crystal; space group; system; method; remark; result; expt.
Sc4Ag3In2; C2/m; -; r²SCAN; -; "ω_p 2.68 eV; root mean square (RMS) electron velocity on the Fermi surface 3.21 ×10⁵ m/s; bulk resistivity × electron mean free path 23.5 ×10⁻¹⁶ Ω m²; min. plasma freq. 2.40 eV; largest principal plasma frequency 2.89 eV; resistivity × MFP along the best axis 21.3 ×10⁻¹⁶ Ω m²"; -
Ba2SrBiO6; P-31c; -; r²SCAN; -; "zz component of the Ba electric-field-gradient tensor in its principal axis system 3.52 ×10²¹ V/m²; electric field gradient asymmetry η at the barium nucleus 0.00; Ba quadrupolar coupling constant C_Q (absolute value) 20.1 MHz; highest nuclear quadrupole resonance frequency of barium 10.0 MHz; zz component of the Sr electric-field-gradient tensor in its principal axis system 6.93 ×10²¹ V/m²; electric field gradient asymmetry η at the strontium nucleus 0.00"; -
Ca₃PtAl₃Ge₂; P6̄2m, No. 189; -; PBEsol+SOC; -; energy below which phonons contribute half of the electrical resistivity at 77 K 18 meV; -
TiTaVIr; Pmmm, No. 47; -; r²SCAN; -; "Bader volume averaged over Ti sites 10.0 Å³; Bader volume averaged over Ta sites 15.6 Å³; Bader volume averaged over V sites 12.7 Å³; Bader volume averaged over Ir sites 22.7 Å³"; -
GdTa₃O₉(100); C2/m, No. 12; outermost layer 2 Ta, subsurface O; r²SCAN; -; half the trace of the surface stress tensor (tensile positive) 0.3 N/m; -
VAu₂; Cmcm, No. 63; ε_[100] = -3%, uniaxial; BEEF-vdW; -; "density of states N(E) averaged over approximately E_F ± 0.4 eV 0.866 states/eV per atom; largest single-site spin moment (m_max) 1.922 μB"; -
LaTeF; P6̄m2, No. 187; -; r²SCAN; signs depend on the cell's orientation; ionic part of the EO coefficient r22 -2.88 pm/V; -
KBaRhH₆; F4̄3m, No. 216; -; HSE; -; calculated energy gap 4.32 eV; -
GdRuGa₃; Pm3̄m, No. 221; -; r²SCAN; metallic, and in good metals electrons carry most of the heat; "bulk/shear modulus ratio 1.81; longitudinal speed of sound 4.83 km s⁻¹; transverse sound velocity 2.72 km s⁻¹; Debye sound velocity v_D 3.03 km s⁻¹; Debye temperature (Θ_D) 347 K; minimum lattice thermal conductivity 0.85 W/(m·K)"; -
BeZnGe₂N₄; Ama2, No. 40; -; PET-OMAD-S (machine-learned potential); -; volume per atom 10.3 A^3/atom; -
PbGe; Imm2, No. 44; -; HSE; doubtful: it includes the strain energy of another functional's geometry; enthalpy of formation 0.23 eV atom⁻¹; -
Sb₂Se₃; P2₁/c, No. 14; -; r2SCAN and r2SCAN+rVV10; -; maximum polar LO phonon wavenumber 233 cm^-1; -
A15 Nb₃In; -; Hf_{Nb} defect, sublattice concentration 1/24; PET-OMAD-S (machine-learned potential); -; ΔE_sub -0.15 eV; -
CaNb3O8; Cm; -; r²SCAN; -; "Bader volume averaged over Ca sites 11.9 Å³; Bader volume averaged over Nb sites 10.1 Å³; Bader volume averaged over O sites 15.8 Å³"; -
V₅RhPt₄(110); P4/mmm, No. 123; film thickness 7.6 Å; PET-OMAD-S (machine-learned potential); -; γ_surf 2.86 J m⁻²; -
anorpiment (As2S3); P-1; -; r2SCAN+rVV10; -; "E_above_hull 6 meV atom⁻¹; E_coh 3.24 eV atom⁻¹; density 3.31 g/cm³"; As2S3 (phase not stated): cohesive energy 3.32 eV per atom (heats of formation), density 3.4 g/cm³ (298 K)
Bi₂InTe₄; R3̄m, No. 166; -; r2SCAN+rVV10; metallic, and in good metals electrons carry most of the heat; "κ_e at 300 K (Wiedemann–Franz, PBEsol+SOC) 6.7 W/(m·K); bulk/shear modulus ratio 2.42; longitudinal speed of sound 2.63 km s⁻¹; transverse sound velocity 1.36 km s⁻¹; Debye sound velocity v_D 1.52 km s⁻¹; Debye temperature (Θ_D) 141 K; minimum lattice thermal conductivity 0.29 W/(m·K)"; -
LaMg₂SnGe; I4mm, No. 107; -; r²SCAN; -; "interband part of Im ε(ω) at a photon energy of 3 eV 15; interband part of Im ε(ω) at a photon energy of 5 eV 7.9"; -
Zr₂Pt₃; Cmcm, No. 63; -; r²SCAN; -; "density 14.17 g/cm³; mean nearest-neighbour distance 2.774 angstrom; unit-cell edge length a 14.74 angstrom; b 4.971 angstrom; length of lattice vector c 4.911 angstrom; avg. NN distance at the Zr site (12 neighbors) 2.991 angstrom"; -
Sc₂Se₃(001)/MgS(100) interface; -; -; r2SCAN+rVV10 with HSE06 band edges; -; "valence band step from MgS to Sc₂Se₃ 1.13 eV; conduction band step from MgS to Sc₂Se₃ -1.45 eV"; -
V₂Te₂O₉; Fdd2, No. 43; -; r²SCAN; -; enthalpy of formation -1.82 eV atom⁻¹; -
YPdSn; P6̄2m, No. 189; -; r²SCAN; -; volume per atom 22.0 A^3/atom; -
γ''-NbNi₃; I4/mmm, No. 139; -; r²SCAN; -; enthalpy of formation -0.27 eV atom⁻¹; NbNi3 (Pmmn): formation enthalpy -127.2 kJ/mol (powder, calorimetry)
AgNb₂F₁₂; P1̄, No. 2; -; r2SCAN+rVV10; -; mean atomic spin moment of silver including its induced spin density 1 μB; -
ZrTi₂O₆; Cm, No. 8; -; r²SCAN; -; "m_h* (23° from c*) 2.2 mₑ; hole effective mass along b 5.5 mₑ; effective mass of holes at 23° to the a-axis 6.9 mₑ"; -
NH₄At; Imm2, No. 44; -; r²SCAN; -; "frequency of the lowest Γ-point optical mode (negative values denote imaginary frequencies) -112.1 cm^-1; mean high-frequency relative permittivity 3.085; directionally averaged long-wavelength refractive index 1.756"; -
InAlP2; P-4m2; interstitial P, in the growth that favours it most; r2SCAN with HSE06 band edges; -; midgap formation energy 2.91 eV; -
ordered MoS₁.₅Te₀.₅; P2/m, No. 10; two-dimensional crystal, 2 layers thick; N12-SX; -; CBM depth below vacuum 3.21 eV; -
Lu2SiO5; P21/c; self-trapped electron; r²SCAN; -; "energy gain upon self-trapping 0.15 eV; trap level below the conduction band edge 1.52 eV; lattice distortion energy 1.37 eV; hopping barrier 0.10 eV"; -
SrMn₄O₈; C2/m, No. 12; Va_{Sr}⁰ defect, Sr-rich chemical potentials; r2SCAN+U; -; net moment change -2 μB; -
wurtzite AlN; -; electrons as charge carriers; HSE06+SOC; -; "peak relaxation-time-normalized power factor at 300 K 2.3 ×10¹⁰ W/(m K² s); peak relaxation-time-normalized power factor at 600 K 6.3 ×10¹⁰ W/(m K² s); peak relaxation-time-normalized power factor at 900 K 19 ×10¹⁰ W/(m K² s)"; -
BaSb2B2O7; R32; -; r²SCAN; signs depend on the cell's orientation; "piezoelectric strain constant d11 1.2 pC/N; piezoelectric strain constant d14 -11.6 pC/N"; -